DFT results

compound & symmetry & functional & volume [Å³ per atom] & measured \\
\hline
Rb3PaPu2S6 & C2/m & r2SCAN+rVV10 & 28 & - \\
YMnRh2 & Fm-3m & DFT (r2SCAN) & 17 & - \\
Tm(HCO$_{2}$)$_{3}$ & R3m, rhombohedral & DFT (r2SCAN) & 9 & - \\
Ca2PdGe3 & P6/mmm & DFT (r2SCAN) & 22 & volume 21.82 Å³/atom (diffraction) \\